First-principles data

monoclinic AuIK2 (space group P2_1/m, No. 11) by r2SCAN+rVV10 => average net Bader charge per K atom 0.80 e, average net Bader charge per Au atom -0.78 e, average net Bader charge per I atom -0.81 e
cubic BaMg3Pd (space group Pm-3m, No. 221) by r²SCAN => unscreened Drude plasma frequency ħω_p 3.67 eV, lowest bulk plasmon energy 9.38 eV, solar absorptivity of the opaque material 50 %, T_vis of a 10 nm film 32 %, absorptive part ε2 of the interband dielectric function averaged from 800 to 2500 nm 13
monoclinic AsRh2SbTi2 (space group Pm, No. 6) by r²SCAN => number of electrons in occupied 5p states per Sb atom 3.7, occupied Sb 5p band centre relative to the VBM -3.53 eV, number of electrons in occupied 4s states per As atom 1.6, occupied As 4s band centre relative to the VBM -11.57 eV, number of electrons in occupied 4p states per As atom 3.8, occupied As 4p band centre relative to the VBM -3.68 eV
orthorhombic La2NiP (space group Cmcm, No. 63) by r2SCAN+rVV10 => ε′(633 nm) 4.8, Im(ε) at 633 nm 12
monoclinic Ga2InP2Sb (space group Cm, No. 8) by GGA-PBEsol => E_mix (ref. Ga3P2Sb and In3P2Sb, both Cm) 15.35 meV atom⁻¹
rhombohedral Ca2CoPt3 (space group R-3m, No. 166) by HSE (remark: not the ground state) => formation enthalpy -0.89 eV per atom
rhombohedral HS2Ta (space group R3m, No. 160) by HSE => calculated smallest direct gap 2.91 eV, calculated band gap including spin-orbit coupling 2.66 eV, calculated spin-orbit-corrected direct band-gap energy 2.88 eV
high-pressure rhombohedral ClKO3 by HSE => calculated E_gap 6.75 eV; vs expt.: ClKO3 (P21/m): band gap = 8.0 eV (reflection and photoemission yield spectra)
tetragonal Hf10NiSb4Sn (space group I422, No. 97), antimony-121 Mössbauer spectra by r²SCAN => isomeric shift of Sb referred to InSb 2.47 mm/s, eQV_zz(Sb) -6.04 mm/s, electric field gradient (EFG) Vzz at antimony nuclei 13.8 ×10²¹ V/m², EFG asymmetry parameter η at the Sb site 0.71
rhombohedral Gd2Pd6Si (space group R-3m, No. 166) by r²SCAN => imaginary part of the interband dielectric function at 3 eV 13, imaginary part of the interband dielectric function at 5 eV 7.2
monoclinic Ba2CuO6W (space group C2, No. 5) by r2SCAN+U => magnetic moment 0.00 μB/atom
CoPd3Ni8 (space group C2/m) by PET-OMat-S (machine-learned potential) => Hill shear modulus 78.90 GPa, Hill Young's modulus EH 206.9 GPa, highest Gamma-point phonon wavenumber of the calculated cell 283.4 1/cm, E_mix (ref. CoNi2 and PdNi2, both I4/mmm) 22.29 meV atom⁻¹, Poisson's ratio (Voigt–Reuss–Hill average) 0.311, polycrystalline longitudinal sound velocity 5.431 km/s
rhombohedral Br2IRb (space group R-3m, No. 166), on the lattice of KIBr2 by PBEsol+D3 => directional harmonic mean hole mass ⟨1/mh*⟩⁻¹ 1.435 m₀
La4Cd3Ga (space group R-3m), on the lattice of La4Zn3Ga by GGA-PBEsol => calculated E_gap 0.00 eV
trigonal GeRh3Zn2 (space group P-3m1, No. 164) by r²SCAN => shortest Rh–Ge distance 2.56 Å, shortest Rh–Zn distance 2.56 Å
(11-20)-oriented rhombohedral AlSbTeZn surface (space group R3m, No. 160), 6.5 Å film by HSE => conduction band minimum below the vacuum level 4.31 eV
NiGe2 (space group Fm-3m), dilute P solute by r²SCAN => enthalpy of dissolution per P atom 0.07 eV, solution energy of P referenced to its chemical potential at saturation 0.59 eV, P-induced volume change per dopant atom -1.9 Å^3, enthalpy of solution at saturation relative to that from the pure element 0.52 eV
rhombohedral CsNp3Rb2S8 (space group R3m, No. 160) by r2SCAN+rVV10 => opposite-spin valence band edge below the VBM 0.12 eV, spin splitting between the conduction band edges 0.05 eV
Nb2Si (space group P-62m) by r²SCAN => V/N 16.5 Å^3/atom
cubic Al3InSb4 (space group P-43m, No. 215) by r2SCAN+rVV10 => G 29 GPa, tensile modulus 74 GPa
I-42d ZnSnSb2(110) on F-43m CdSe(110) by r2SCAN+rVV10 (remark: not checked against measurements) => valence band offset Ev(ZnSnSb2) − Ev(CdSe) 1.35 eV, conduction band offset Ec(ZnSnSb2) − Ec(CdSe) 0.48 eV
Cu2Cd0.333Zn0.667GeSe4 (space group I-42m, No. 121), random solid solution by r²SCAN => formation enthalpy -0.43 eV per atom
Zn3BeSe4 (space group P-43m) by r²SCAN => root-mean-square displacement of Zn along one axis at 298 K 0.105 Å, root-mean-square displacement of Be along one axis at 298 K 0.104 Å, root-mean-square displacement of Se along one axis at 298 K 0.089 Å
orthorhombic Ga9Pd2Sc3 (space group Immm, No. 71) by r²SCAN => calculated E_gap 0.00 eV
orthorhombic Ba5GaO11Pt2 (space group Pnma, No. 62) by HSE => calculated E_gap 0.76 eV
orthorhombic Ga13Nb5 (space group Cmmm, No. 65) by r²SCAN => shortest Ga–Ga distance 2.57 Å, shortest Nb–Ga distance 2.66 Å
1L WSe2 contacted by TiN(110) by r2SCAN+rVV10 => work of separation without relaxation 1.06 J/m², interface distance d 2.54 Å, contact work function 3.08 eV, vacuum level change (sheet-covered minus bare surface) 0.841 eV
orthorhombic Al2GaLa (space group Amm2, No. 38) by r²SCAN => number of electrons in occupied 4p states per Ga atom 2.1, centre of gravity of the occupied Ga 4p states with respect to the Fermi energy -2.92 eV, number of electrons in occupied 3p states per Al atom 2.0, centre of gravity of the occupied Al 3p states with respect to the Fermi energy -3.04 eV
tetragonal Ga2S4Te (space group I4/m, No. 87), N_S defect by r2SCAN+rVV10 with HSE06 band edges (remark: further charges may be stable) => number of unpaired spins in charge state 0 1, number of unpaired spins in charge state -1 0.00
tetragonal HgSc8ZnZr2 (space group I4/mmm, No. 139) by DFT-LDA => electronic density of states near the Fermi level (within about 0.4 eV) 1.440 states/eV per atom
CaHgUBr6 (space group P-31c) by r2SCAN+rVV10 => in-plane electron effective mass m*ab 13 m₀, electron effective mass along the c axis 16 m₀
hexagonal RhTe(10-10) on orthorhombic PbZrO3(001) by r2SCAN+rVV10 => minimum interfacial distance 3.01 Å, interface dipole potential 0.29 eV